{"compound": "FeOCl-type TiNBr", "method": "HSE06", "calculated least direct gap [eV]": 1.60}
{"compound": "CaRh6BeSi3", "space_group": "P-6m2", "method": "r²SCAN", "density [g/cm³]": 8.09, "cohesive energy [eV/atom]": 5.56, "states at Fermi level [per eV per atom]": 0.492}
{"compound": "CsK2Ag3Sb2", "space_group": "R-3m", "method": "HSE06", "calculated least direct gap [eV]": 1.70}
{"compound": "PdBrCl", "space_group": "P21", "method": "HSE06", "calculated least direct gap [eV]": 2.14}
{"compound": "CsPbPS4", "space_group": "Pnma", "method": "r2SCAN+rVV10", "net magnetic moment [μB per atom]": 0.0}
{"compound": "Ba3AlAs3", "space_group": "Cmce", "system": "(001) biaxial strain, ε_∥ = +4.5%, ε_⊥ = 0", "method": "PBEsol", "hole mass (harmonic mean over directions) [m_e]": 1.114, "mean in-plane stress, positive in tension [GPa]": 3.336}
{"compound": "LaB2N3", "space_group": "P6/mmm", "method": "r²SCAN", "density [g/cm³]": 4.92, "cohesive energy [eV/atom]": 6.25, "states at Fermi level [per eV per atom]": 0.148}
{"compound": "MnNbS3", "space_group": "R32", "method": "HSE06+D3", "net magnetic moment [μB per atom]": 0.0}
{"compound": "RbInSe2", "space_group": "R-3m", "method": "PBEsol", "elastic constant C13 [GPa]": 23.50, "elastic constant C33 [GPa]": 67.94, "elastic constant C44 [GPa]": 20.40, "Poisson's ratio (Hill average)": 0.289, "longitudinal speed of sound in a polycrystal [km/s]": 3.506, "transverse speed of sound in a polycrystal [km/s]": 1.910}
{"compound": "YNiSb", "space_group": "F-43m", "method": "LDA (VWN)", "calculated smallest direct gap [eV]": 1.266}
{"compound": "CdZnSe2", "space_group": "P3m1", "system": "-2% uniaxial strain along [1-100]", "method": "PBE+SOC", "calculated smallest direct gap [eV]": 0.796, "observed": "unstrained CdZnSe2 (alloy, F-43m): band gap = 2.1 eV (experimental value quoted from Adachi's 2009 compilation)"}
{"compound": "CsTi2AsTe2", "space_group": "P4/mmm", "system": "u: 4.7, j: 0.2, double counting: fixed, kelvin: 600", "method": "PBEsol+DMFT at 600 K with U = 4.7 eV, J = 0.2 eV and a fixed double counting, paramagnetic", "paramagnet's gap by DMFT [eV]": 0.0, "mass enhancement by DMFT": 2.0, "electronic heat capacity coefficient γ by DMFT, per formula unit [mJ/(mol K²)]": 46.7, "paramagnet's largest lasting local moment along one axis by DMFT [μB]": 0.7, "largest instantaneous local moment along one axis by DMFT [μB]": 1.56}
{"compound": "ordered Sc0.5Al0.5N", "space_group": "R-3m", "method": "vdW-DF-cx", "remark": "doubtful: it includes the strain energy of another functional's geometry", "formation energy [eV per atom]": -1.9}
{"compound": "AgCo2Ge", "space_group": "Fm-3m", "system": "cell parameters taken from LiCo2Ge", "method": "PBEsol", "density of states within about 0.2 eV of the Fermi level [states/eV per atom]": 0.779, "mean Fermi velocity [10⁵ m/s]": 2.555, "largest spin moment on one atom [μB]": 0.002}
{"compound": "rhombohedral AlF3", "method": "r²SCAN", "calculated least direct gap [eV]": 9.08, "observed": "band gap = 11.0 eV (approximate value)"}
{"compound": "ordered Zn0.75Cd0.25S", "space_group": "P-43m", "method": "PBE", "energy of mixing from ZnS and CdS in the F-43m structure [meV/atom]": 14.74}
{"compound": "GdMg2Pd", "space_group": "Cmcm", "method": "PBE", "density [g/cm³]": 5.73, "energy above competing phases [meV/atom]": -17, "cohesive energy [eV/atom]": 3.12, "states at Fermi level [per eV per atom]": 0.60}
{"compound": "NO2", "space_group": "P63mc", "system": "element: O", "method": "r2SCAN, with a core hole", "mean O 1s binding energy with a core hole [eV]": 531.46}
{"compound": "ScMgPt2", "space_group": "P4/mmm", "method": "r2SCAN, from the optical spectrum", "plasma energy of the free electrons [eV]": 5.76}
{"compound": "CsCdH3", "space_group": "Pm-3m", "method": "PBE", "density of states within about 0.2 eV of the Fermi level [states/eV per atom]": 0.075}
{"compound": "Th2RhAgPb2", "space_group": "P63mc", "method": "r²SCAN", "net magnetic moment [μB per atom]": 0.0}
{"compound": "CdZnSn2O6", "space_group": "R3", "system": "[11-20] axis strained uniaxially by -1.5%", "method": "r²SCAN", "calculated band gap [eV]": 1.9}
{"compound": "Ac2CoVO6", "space_group": "C2/m", "system": "species: H2O O2", "method": "r²SCAN", "energy given off on taking up H2O [eV per molecule]": 1.40, "mass that the first step takes up as H2O [%]": 1.4, "energy given off on taking up O2 [eV per molecule]": 4.90, "mass that the first step takes up as O2 [%]": 2.4}
{"compound": "Pt2InSb", "space_group": "P-6m2", "method": "r²SCAN", "phonon-limited resistivity at 300 K along the best direction [μΩ cm]": 7.67}
{"compound": "Rh2S3", "system": "(0001) slab, thickness ~8 Å, Ir replacing the outermost Rh atoms", "method": "rSCAN", "calculated band gap [eV]": 0.2}
{"compound": "LaIrAs", "space_group": "I41md", "method": "r²SCAN", "density [g/cm³]": 10.15, "energy above competing phases [meV/atom]": 51, "cohesive energy [eV/atom]": 5.80, "states at Fermi level [per eV per atom]": 0.52}
{"compound": "alpha-HfNI", "method": "a fit to the RPA's screening (on r2SCAN's bands)", "inverse range of the screening [Å⁻¹]": 1.29}
{"compound": "V2PtNiSi4", "space_group": "Pm", "method": "PET-OMat-S (machine-learned potential)", "formation energy [eV per atom]": -0.4}
{"compound": "Sc4CuAu3", "space_group": "Im-3m", "method": "rSCAN", "remark": "doubtful: it includes the strain energy of another functional's geometry", "energy of mixing from ScAu and ScCu in the Pm-3m structure [meV/atom]": -1.137}
{"compound": "wurtzite AgI", "system": "P = 4 GPa", "method": "PBEsol", "lattice constant a [Å]": 4.406, "lattice constant c [Å]": 7.275, "density [g/cm³]": 6.375, "mean distance to the nearest neighbour [Å]": 2.703, "shortest distance from Ag to its first shell of neighbours [Å]": 2.703, "longest distance from Ag to its first shell of neighbours [Å]": 2.710, "observed": "AgI (wurtzite, P63mc) at ambient pressure: a = 4.599, c = 7.524 Å (298 K); AgI (β, wurtzite, P63mc) at ambient pressure: density = 5.67 g/cm³"}
{"compound": "corderoite (Hg3S2Cl2)", "space_group": "I213", "method": "r²SCAN", "volume [Å³ per atom]": 26, "observed": "volume = 25.60 Å³/atom (diffraction)"}
{"compound": "InP", "system": "[001] axis strained uniaxially by -1.5%", "method": "PBEsol", "hole mass (harmonic mean over directions) [m_e]": 0.107, "energy relative to the unstrained cell [meV/atom]": 1.006, "uniaxial stress, positive in tension [GPa]": -0.823, "observed": "unstrained InP (sphalerite, F-43m): hole mass = 0.4 m_e"}